Within r2SCAN+rVV10, K2MnGeTe4 (I-42m) is found to have a maximum integrated spin magnetization within an atomic sphere of 4.41 μB.
Cs2MnBr4Cl2 (I4/mmm) was studied in r2SCAN+U+rVV10, where its maximum integrated spin magnetization within an atomic sphere equals 3.38 μB.
Within r2SCAN+U, the strontium manganese tin oxide Sr2Mn2SnO8 (C2/m) is found to have a maximum integrated spin magnetization within an atomic sphere of 2.63 μB.
Within r2SCAN+U, Na2PbNiF8 (Cmmm) is found to have a maximum integrated spin magnetization within an atomic sphere of 1.72 μB.
Within r2SCAN, the rhodium ruthenium tantalum oxide RhRuTaO6 (P42nm) is found to have a maximum integrated spin magnetization within an atomic sphere of 0.99 μB and an energy change from the most favourable altermagnetic order to the most favourable competing order of -15 meV per magnetic atom.
intermetallic La8FeIn2 (C2/m) was studied in r2SCAN, where its maximum integrated spin magnetization within an atomic sphere equals 1.81 μB.
Within r2SCAN+rVV10, the rubidium iron selenide RbFeSe2 (C2/c) is found to have a maximum integrated spin magnetization within an atomic sphere of 3.34 μB. When it is measured, the ordered moment is 2.66 μB (powder, for Fe, neutron diffraction).
intermetallic V5Sn (Cmmm) was studied in r2SCAN, where its maximum integrated spin magnetization within an atomic sphere equals 1.00 μB.
the silver nickel fluoride AgNi2F6 (P42/mnm) was studied in r2SCAN+U, where its maximum integrated spin magnetization within an atomic sphere equals 1.73 μB, its mean spin splitting ⟨ΔEs⟩ of the filled bands (topmost 1 eV) equals 0.034 eV, its average spin splitting in the lowest 1 eV of unoccupied states equals 0.14 eV and its energy change from the most favourable altermagnetic order to the most favourable competing order equals 3.4 meV per magnetic atom.
Ti4NiBi2 (I4/mcm) was studied in r2SCAN, where its maximum integrated spin magnetization within an atomic sphere equals 0.50 μB and its energy change from the most favourable altermagnetic order to the most favourable competing order equals -10 meV per magnetic atom.
the lithium iron oxide Li4Fe2O5 (Cmmm) was studied in r2SCAN+U, where its maximum integrated spin magnetization within an atomic sphere equals 3.90 μB.
the thallium bismuth vanadium chloride TlBiVCl6 (P-31c) was studied in r2SCAN+U+rVV10, where its maximum integrated spin magnetization within an atomic sphere equals 2.50 μB.
La2CoCuN (P4/mmm) was studied in r2SCAN, where its maximum integrated spin magnetization within an atomic sphere equals 1.42 μB.
intermetallic Ca2CoIr (R3m) was studied in r2SCAN+rVV10, where its maximum integrated spin magnetization within an atomic sphere equals 1.57 μB.
V3ICl7 (P3m1) was studied in r2SCAN+U+rVV10, where its maximum integrated spin magnetization within an atomic sphere equals 2.11 μB.
BaAuCmSe3 (Cmcm) was studied in r2SCAN+rVV10, where its maximum integrated spin magnetization within an atomic sphere equals 6.74 μB and its energy change from the most favourable altermagnetic order to the most favourable competing order equals -0.7 meV per magnetic atom.
Within r2SCAN+U, the thallium copper fluoride Tl2CuF8 (C2/m) is found to have a maximum integrated spin magnetization within an atomic sphere of 0.81 μB.
Within r2SCAN, the vanadium manganese aluminum carbide V2Mn4Al3C3 (C2/c) is found to have a maximum integrated spin magnetization within an atomic sphere of 2.45 μB, a mean spin splitting ⟨ΔEs⟩ of the filled bands (topmost 1 eV) of 0.049 eV, an average spin splitting in the lowest 1 eV of unoccupied states of 0.050 eV and an energy change from the most favourable altermagnetic order to the most favourable competing order of 2.9 meV per magnetic atom.
TaNb2Te2Se4 (P3m1) was studied in r2SCAN+rVV10, where its maximum integrated spin magnetization within an atomic sphere equals 0.55 μB.
Within r2SCAN+U, the cobalt indium fluoride CoInF5 (C2/c) is found to have a maximum integrated spin magnetization within an atomic sphere of 2.63 μB and an energy change from the most favourable altermagnetic order to the most favourable competing order of -0.2 meV per magnetic atom.
Cs3Ac2NpS6 (C2/m) was studied in r2SCAN+rVV10, where its maximum integrated spin magnetization within an atomic sphere equals 3.67 μB.
Within r2SCAN, the iron iridium silicide Fe3IrSi4 (R3) is found to have a maximum integrated spin magnetization within an atomic sphere of 1.62 μB.
Within r2SCAN, intermetallic VFe6Al5 (P2/m) is found to have a maximum integrated spin magnetization within an atomic sphere of 2.08 μB and an energy change from the most favourable altermagnetic order to the most favourable competing order of -30 meV per magnetic atom.
Within r2SCAN+U, BiCu2O2(PO4) (Pnma) is found to have a maximum integrated spin magnetization within an atomic sphere of 0.70 μB and an energy change from the most favourable altermagnetic order to the most favourable competing order of -5.0 meV per magnetic atom.
BaMo2O2(P2O7)2 (P21/c) was studied in r2SCAN+U, where its maximum integrated spin magnetization within an atomic sphere equals 0.43 μB and its energy change from the most favourable altermagnetic order to the most favourable competing order equals -3.7 meV per magnetic atom.
Within r2SCAN+rVV10, the radium iron selenide RaFe2Se3 (Pm) is found to have a maximum integrated spin magnetization within an atomic sphere of 3.19 μB and an energy change from the most favourable altermagnetic order to the most favourable competing order of -136 meV per magnetic atom.
Within r2SCAN+U+rVV10, LiFe2I2Br6 (P-1) is found to have a maximum integrated spin magnetization within an atomic sphere of 3.84 μB.
Within r2SCAN+U, CuInF5 (C2/c) is found to have a maximum integrated spin magnetization within an atomic sphere of 0.81 μB, a mean spin splitting ⟨ΔEs⟩ of the filled bands (topmost 1 eV) of 0.043 eV, an average spin splitting in the lowest 1 eV of unoccupied states of 0.049 eV and an energy change from the most favourable altermagnetic order to the most favourable competing order of -0.2 meV per magnetic atom.
Within r2SCAN, intermetallic CrPd6Au (P4/mmm) is found to have a maximum integrated spin magnetization within an atomic sphere of 3.25 μB.
TiFeAs (P-62m) was studied in r2SCAN, where its maximum integrated spin magnetization within an atomic sphere equals 2.19 μB.
Within r2SCAN+U, Ruddlesden-Popper Sr3Cr2O7 is found to have a maximum integrated spin magnetization within an atomic sphere of 1.65 μB.
CrAu3 (P63/mmc) was studied in r2SCAN, where its maximum integrated spin magnetization within an atomic sphere equals 3.86 μB.